Calculated properties

With r2SCAN with HSE06 band edges, we obtain for Hf on Y's site in Y3CuO6 in P-1 (site 1a at 0 0 0) (remark: further charges may be stable) an unpaired electron number in the q = +1 state of 0.00 and an unpaired electron number in the q = 0 state of 1.
With r2SCAN+rVV10, we obtain for the In2Se5(100) surface in I4/m, no. 87 (top layer 2 Se, then In2Se) a specific surface energy of 0.3 J m⁻².
Calculations on conduction electrons in AgF5Sn in C2/c, no. 15 with r2SCAN + spin-orbit coupling yield a thermoelectric power (TEP) at 900 K with doping of 1e+18 per cubic centimetre of -554 uV/K, a thermoelectric power (TEP) at 900 K with doping of 1e+19 per cubic centimetre of -357 uV/K and a thermoelectric power (TEP) at 900 K with doping of 1e+20 per cubic centimetre of -172 uV/K.
Calculations on ThCr2Si2-type Co2LaP2 with r2SCAN yield a V/N of 16 Å³ per atom.
With r2SCAN+rVV10, we obtain for the Pt2Si(101)/cubic ZnS(110) interface (remark: this method failed a lab check: work of separation) a work of interfacial separation of 1.03 J m⁻².
With r2SCAN+rVV10, we obtain for AuBa6Bi2I3 in C2/m, no. 12 a first-neighbor distance r(Ba–Au) of 3.16 Å, a first-neighbor distance r(Ba–Bi) of 3.42 Å and a first-neighbor distance r(Ba–I) of 3.66 Å.
With r2SCAN, we obtain for samarium oxide fluoride in Pnma, no. 62 a root-mean-square displacement of samarium atoms along a at 298 K of 0.071 Å, an rms displacement of Sm along the b axis at 298 K of 0.071 Å, a root mean square atomic displacement (Sm, ∥ c, 298 K) of 0.067 Å, a root-mean-square displacement of oxygen atoms along a at 298 K of 0.085 Å, an rms displacement of O along the b axis at 298 K of 0.076 Å and a root mean square atomic displacement (O, ∥ c, 298 K) of 0.079 Å.
With r2SCAN+rVV10, we obtain for Bi2LaRh in C2/c, no. 15 a La 5d PDOS at EF (states/eV/La atom) of 0.69, a La 4f PDOS at EF (states/eV/La atom) of 0.077, a Rh 4d PDOS at EF (states/eV/Rh atom) of 0.64, a Bi 6s PDOS at EF (states/eV/Bi atom) of 0.026 and a Bi 6p PDOS at EF (states/eV/Bi atom) of 0.36.
With r2SCAN+rVV10, we obtain for C7H8Br2 in P-1, no. 2 a K0 of 10 GPa.
Calculations on HfIr2Zn in Fm-3m, no. 225 with r2SCAN yield a wavelength of the reflectance dip of 470 nm and a R at the reflectance dip of 34 %.
With r2SCAN+rVV10, we obtain for the Ag(111)–spinel-type MgGa2O4(001) interface (remark: this method failed a lab check: a work of adhesion's change between two substrates) a work of separation (WoS) of 0.67 J m⁻², a Wad (capped at 2γ_metal) of 0.67 J m⁻² and a contact angle of 117 °.
Calculations on O6RhY3 in R-3, no. 148 with r2SCAN yield an electronic part of the relative permittivity (εel) of 4.57, an ε0 − ε∞ of 7.66, an optical refractive index of 2.14, a birefringence of 0.069, a reflectance R (hν < Eg) of 0.131 and an electronic polarisability of 17.7 Å³ per formula unit.
Calculations on Ca2O7U2 in P-1, no. 2 with r2SCAN+U yield an energy above hull (E_hull) of 0.0 meV atom⁻¹ and a crystallographic density Dx of 6.90 g/cm³.
Calculations on the GaP(110)/LiB3O5(100) interface with r2SCAN+rVV10 yield a work of interfacial separation of 0.90 J m⁻², a shortest interatomic distance across the interface of 1.89 Å and a potential step due to the interface dipole of 1.01 eV.
With HSE06, we obtain for triiron aluminide in Fm-3m, no. 225 (remark: doubtful: the cells may be in different spin or electronic states, so their differences needn't come from the stated change) a density of states N(E) averaged over approximately EF ± 0.4 eV of 0.526 states/eV per atom, a spin polarisation near the Fermi level of -55.91 % and a largest atomic spin magnetic moment of 2.953 μ_B. Experimentally, it has an ordered moment of 1.5 μB (for Fe).
Calculations on HfMn8Al3 in P3m1 with r2SCAN yield a density of states at the Fermi level of 0.69 per eV per atom.